DFT results

Q: What does HSE12 give for PbHgS2 (P3m1) (on the lattice of CdHgS2)?
A: The calculated min. direct gap is 1.699 eV.

Task: estimate the GGA-PBEsol result for Ga4AlBN6 (R3) (+1% axial strain in the [0001] direction).
Answer: calculated min. direct gap 2.589 eV

Q: What does MN15 give for C12H14Cl4N4O2Pt (P-1)?
A: The calculated min. direct gap is 4.779 eV.

Task: estimate the DFT-LDA result for Sr2MgSe3 (strontium magnesium selenide) (P-3m1).
Answer: calculated min. direct gap 2.328 eV

Q: What does r²SCAN give for HfZrO4 (P-4m2) (at 5 GPa)?
A: The calculated min. direct gap is 4.960 eV.

Task: estimate the HSE06+D3(BJ) result for titanium diselenide (P63mc) (biaxially strained by +1.6% in the (0001) plane) (remark: doubtful).
Answer: calculated min. direct gap 0.671 eV
Measurements on TiSe2 (P-3c1) find a band gap of 0.09 eV (film, 3 layers, 10 K, ARPES).

Q: What does HSE give for Na4Cu2PSb (Amm2)?
A: The calculated min. direct gap is 1.349 eV.

Task: estimate the HSE result for Ag2CdSiSSe3 (Cm) (+2% biaxial strain in the (001) plane).
Answer: calculated min. direct gap 1.487 eV, strain energy per atom 3.450 meV atom⁻¹ and mean in-plane stress σ∥ (positive = tensile) 1.087 GPa

Q: What does DD-r2SCANH give for cotunnite-type lead bromide (Pnma) (at 6 GPa)?
A: The calculated min. direct gap is 4.463 eV.
In experiments on PbBr2 (Pnma) at ambient pressure, the optical gap is 3.93 eV (8 K, two-photon excitation spectroscopy).

Q: What does HSE give for In2Sc3GaN6 (Pm)?
A: The calculated min. direct gap is 2.631 eV and the hole effective mass mh* harmonically averaged over directions is 0.471 m₀.

Q: What does rev-vdW-DF2 give for LiHTe (Pmc21) (biaxially strained by +0.75% in the (100) plane)?
A: The calculated min. direct gap is 1.886 eV.

Q: What does DD-r2SCANH give for RbAlC2O6 (R-3)?
A: The calculated min. direct gap is 9.805 eV.

Task: estimate the MGGAC result for Ba2LaBiO6 (barium lanthanum bismuth oxide) (C2/m).
Answer: calculated min. direct gap 3.387 eV
In experiments on Ba2LaBiO6 (C2/m), the optical gap is 1.77 eV (monoclinic double perovskite, powder, diffuse reflectance).

Task: estimate the HSE result for Cs2HOCl (P21/m).
Answer: calculated min. direct gap 5.310 eV

Task: estimate the HSE result for the (100) surface of Tl2HgGeTe4 (I-42m) (thickness t = 4.2 Å).
Answer: calculated min. direct gap 1.338 eV

Task: estimate the HSE result for Mg4SSe3 (Cm).
Answer: calculated min. direct gap 3.742 eV

Task: estimate the HSEsol result for HfSn3O8 (C2/m).
Answer: calculated min. direct gap 3.635 eV

Task: estimate the mBEEF result for BaScAuTe3 (barium scandium gold telluride) (P21/m).
Answer: calculated min. direct gap 0.579 eV

Task: estimate the r²SCAN result for Pb4STe3 (R3m).
Answer: calculated min. direct gap 1.299 eV

Q: What does HSE give for HfTi3Si2C6 (P3m1)?
A: The calculated min. direct gap is 1.467 eV and the hole effective mass mh* harmonically averaged over directions is 1.831 m₀.

Q: What does DD-RSH-CAM give for zinc cyanamide (I-42d)?
A: The calculated min. direct gap is 6.686 eV.

Q: What does HSE give for copper(I) selenide (Cmcm) (remark: doubtful)?
A: The calculated min. direct gap is 1.228 eV.
As measured, Cu2Se (fluorite, Fm-3m) has a band gap of 1.2 eV (300 K, direct, uncertain).

Task: estimate the TASK result for Cd4MgS5 (I-4m2).
Answer: calculated min. direct gap 3.047 eV

Q: What does r²SCAN give for Ba2PI (R3m)?
A: The calculated min. direct gap is 1.711 eV.